DFT-r2SCAN gives cubic HfIr₃B [#221] a volume per atom of 14.2 Å³/atom.

DFT-HSE06 predicts that Li3Mn2SnAs [P4mm] has a volume per atom of 18.2 Å³/atom.

DFT-PBE predicts that orthorhombic YbAg₄ [#62] has a volume per atom of 20.9 Å³/atom.

r2SCAN+rVV10 predicts that monoclinic BiAuS₂ [#15] has a volume per atom of 25.0 Å³/atom.

PET-MAD-S 1.6 (machine-learned potential) gives hexagonal NbZrRuC [#187] a volume per atom of 14.7 Å³/atom.

Experiment gives CaLu2O4 (Pnma) a volume of 13.29 Å³/atom (diffraction). r2SCAN+rVV10 predicts that CaLu2O4 [Pnma] has a volume per atom of 13.0 Å³/atom.

DFT-r2SCAN gives LiY2Sn6 [Cmmm] a volume per atom of 24.9 Å³/atom.

DFT-r2SCAN gives cubic TiMo [#221] a volume per atom of 15.7 Å³/atom.

r2SCAN+U gives triclinic NaMnGa₂O₅ [#2] a volume per atom of 12.7 Å³/atom.

DFT-r2SCAN predicts that monoclinic Li₁₂ScF₁₅ [#12] has a volume per atom of 8.8 Å³/atom.

r2SCAN+rVV10 gives Na2PbCl4 [P4/mmm] a volume per atom of 26.4 Å³/atom.

DFT-r2SCAN gives WMnP [Pnma] a volume per atom of 12.6 Å³/atom.